Computed values

formula & symmetry & functional & result & measured \\
\hline
1T-TiS$_2$ & - & DFT (PBEsol) & ΔH$_f$ -1.35 eV/atom & formation enthalpy = -407 kJ/mol, or -1.406 eV/atom (powder, thermochemical tables of Kubaschewski et al.) \\
In$_4$GaSn$_5$ & Cmmm & DFT (r2SCAN) & (ρλ)_max (worst transport axis) 10.8 ×10⁻¹⁶ Ω m² & - \\